## tetragonal UAsSb (P4/nmm, #129), neutral vacancy on the uranium sublattice, 24-atom cell
PBEsol results
electronic DOS in a window of about ±0.4 eV centered on the Fermi energy: 1.809 states/eV per atom
spin polarisation near the Fermi level: 18.14 %
maximum local spin moment: 1.603 μB

## rhombohedral Cs3NbOS3 (R3m, #160)
r2SCAN+rVV10 results
5p-projected electron count per Cs site in the occupied bands: 6.0
occupied Cs 5p band centre relative to the VBM: -7.52 eV
4d-projected electron count per Nb site in the occupied bands: 3.5
occupied Nb 4d band centre relative to the VBM: -2.50 eV
2p-projected electron count per O site in the occupied bands: 4.8
occupied O 2p band centre relative to the VBM: -2.82 eV

## orthorhombic RuPdAlGa (Pmmm, #47)
PBEsol results
ν (Hill average): 0.311
longitudinal acoustic velocity (polycrystalline average): 5.834 km s⁻¹
aggregate shear-wave velocity VS: 3.056 km s⁻¹
θD^el: 426.9 K

## rhombohedral SrZrN2 (R-3m, #166)
r²SCAN results
temperature coefficient of the valence band edge at 300 K (fixed lattice): -0.33 meV/K
fixed-lattice zero-point renormalisation of the valence band edge: 61 meV
VBM renormalization at 300 K without thermal expansion: -33 meV

## tetragonal Cd2SnGeP4 (I-4, #82)
DD-RSH-CAM+SOC results
calculated direct band gap: 1.349 eV

## LiSrAs (Pnma)
r2SCAN+SOC results
undoped conductivity σ along lattice vector a divided by scattering time τ at 900 K: 0.00066 ×10¹⁸ per Ω m s
intrinsic electrical conductivity in the b direction divided by the relaxation time at 900 K: 0.0011 ×10¹⁸ per Ω m s
undoped electrical conductivity over relaxation time along the c axis at 900 K: 0.00062 ×10¹⁸ per Ω m s

## triclinic C6H7NO2 (P-1, #2)
r2SCAN+rVV10 results
average Bader charge of C: 0.35 e
average Bader charge of H: 0.24 e
average Bader charge of O: -1.20 e
average Bader charge of N: -1.33 e

## monoclinic CsHSeO4 (P21/c, #14)
r²SCAN results
elastic constant C11: 36.2 GPa
elastic constant C12: 11.2 GPa
elastic constant C13: 9.7 GPa
elastic constant C22: 33.8 GPa
elastic constant C23: 12.3 GPa
elastic constant C33: 18.7 GPa

## Ba4B2ON4 (Cmce), B vacancy, in the growth that favours it most
r2SCAN with HSE06 band edges results
ΔHf (EF = E_VBM + Eg/2): 0.66 eV

## Rb2P2S6 (Immm), at 300 K
r2SCAN+rVV10 results
median MFP of heat-carrying phonons: 8.5 nm
median velocity of the phonons responsible for heat conduction: 2.0 km s⁻¹
median lifetime of heat-carrying phonons: 4.0 ps

## cubic MnS(100) with a hexagonal Ta3AlC2(0001) overlayer
r2SCAN+rVV10 results
smallest cross-interface atomic separation: 2.55 Å
interface dipole potential: 1.74 eV

## tetragonal Hg2SnSiP4 (I-4, #82)
r²SCAN results
rate of change of the band gap with pressure: 87.4 meV/GPa
calculated slope of Eg versus the natural logarithm of volume: -6.48 eV
calculated derivative of the smallest direct gap with respect to ln V: -6.48 eV
bulk modulus (K): 74.1 GPa

## orthorhombic Y3NiSi3 (Imm2, #44)
r²SCAN results
worst-axis resistivity scaling figure of merit ρ0 × λ: 47.0 ×10⁻¹⁶ Ω m²
spin polarisation of the current: 31 %

## tetragonal InSn2Bi (P4/mmm, #123)
r2SCAN+rVV10 results
average Bader charge of In: 0.11 e
average Bader charge of Sn: -0.01 e
average Bader charge of Bi: -0.10 e

## triclinic W2O2(PO4)(P2O7) (P-1, #2), (001)-oriented surface, top layer O, then O and WO2, from the bulk band edges
HSE06 results
surface electron affinity: 6.68 eV

## hexagonal Ti5Al4 (P63/mcm, #193)
r²SCAN results
mass per unit volume: 3.955 g/cm3
average distance from each atom to its closest neighbor: 2.651 Å
lattice parameter a: 7.870 Å
lattice parameter c: 5.436 Å
average distance from the Ti site to its first coordination shell: 2.877 Å

## As (Cmce)
r2SCAN+rVV10 results
relative change in cell parameter a (%) for a relative volume change of 1%: -0.01
Δb/b (%) per 1% ΔV/V: 0.47
axial strain εc (%) at a volume strain of 1%: 0.54

## TaFeC (P4/mmm)
r2SCAN with spin-orbit coupling, self-consistent results
magnetic anisotropy constant K (r²SCAN, self-consistent): 3.71 MJ/m³
magnetocrystalline anisotropy energy (MAE) per magnetic atom from self-consistent r²SCAN calculations: 0.843 meV

## Ba2Au3Ga4Sn (P-4m2)
r²SCAN results
incompressibility: 65 GPa

## monoclinic Tl3Sc2VSe6 (C2/m, #12)
HSE06 results
calculated min. direct gap: 0.53 eV

## tetragonal YMn2Ge2(103) surface (I4/mmm, #139), top layer Mn, then Ge
r²SCAN results
specific surface energy: 1.01 J/m2

## Ba(AsF6)2 (P1)
r2SCAN and r2SCAN+rVV10 results
refractive index for light polarized at θ = 42° from z and φ = 174° from x: 1.423
refractive index for light polarized at θ = 48° from z and φ = 6° from x: 1.429
refractive index for light polarized at θ = 84° from z and φ = −89° from x: 1.436

## orthorhombic ZnBeSe2 (Pna21, #33), at 600 K
r²SCAN results
lattice thermal conductivity along the a axis within a single 100 nm grain: 3.6 W/m-K
intragrain lattice thermal conductivity along b for a grain size of 100 nm: 3.7 W/m-K
c-axis κph within one 100 nm crystallite: 4.0 W/m-K

## AlBNP (Pmc21)
LDA results
remark: doubtful: it includes the strain energy of another functional's geometry
heat of formation: -0.74 eV per atom

## RbHf7Nb2N10 (P-6m2)
r²SCAN results
elastic shear modulus: 144 GPa
modulus of elasticity: 357 GPa

## orthorhombic KNaPo (Pnma, #62)
r2SCAN+rVV10 shifted to the HSE06 gap results
calculated absorption onset relative to the band gap: 0.10 eV
direct absorption onset at α = 10 μm⁻¹: 3.12 eV
direct absorption coefficient at 589 nm: 2.2 per μm
maximum theoretical PV efficiency for a 0.5-micrometer-thick absorber (direct absorption only): 21.4 %

## In2MoO4(TeO3)2 (P21/c)
r2SCAN+rVV10 results
bulk/shear modulus ratio: 2.01
compressional wave velocity: 4.02 km s⁻¹
transverse speed of sound: 2.20 km s⁻¹
Debye sound velocity vD: 2.45 km s⁻¹
Debye temperature: 307 K
lower limit of lattice thermal conductivity: 0.83 W/m-K

## monoclinic AgGa(SeO4)2 (C2/m, #12), holes
HSE06+SOC results
remark: The holes are so heavy that they may hop rather than move in bands, which the calculation assumes
Seebeck coefficient at 900 K and a carrier concentration of 1e+18 cm⁻³: 826 μV K⁻¹
Seebeck coefficient at 900 K and a carrier concentration of 1e+19 cm⁻³: 628 μV K⁻¹
Seebeck coefficient at 900 K and a carrier concentration of 1e+20 cm⁻³: 429 μV K⁻¹
Seebeck coefficient at 900 K and a carrier concentration of 1e+21 cm⁻³: 229 μV K⁻¹

## 2H-TaS2, +3% uniaxial strain along [11-20]
BEEF-vdW results
remark: without LO-TO splitting
top zone-centre optical mode: 384 1/cm
measured: unstrained TaS2 (2H, P63/mmc): highest zone-centre phonon = 400 cm⁻¹ (Raman spectroscopy)

## orthorhombic La2Al3Sn (Pmm2, #25)
r²SCAN results
product of bulk resistivity and electron mean free path: 24.5 10⁻¹⁶ Ω m²
(ρλ)_min (best transport axis): 20.7 10⁻¹⁶ Ω m²
ρ × λ (worst-case axis): 31.7 10⁻¹⁶ Ω m²
degree of current spin polarization (negative when minority-spin dominated): 0.00 %

## tetragonal BaLaMn2S5 (P4/mmm, #123), +1.5% biaxial strain in the (001) plane
vdW-DF-cx results
electronic DOS in a window of about ±0.2 eV centered on the Fermi energy: 0.313 states/eV per atom
spin polarisation near the Fermi level: 5.10 %
maximum local spin moment: 3.916 μB

## Ba3SrMo4O16 (P1), electrons
HSE06+SOC results
peak relaxation-time-normalized power factor at 300 K: 6.2 ×10¹⁰ W/(m K² s)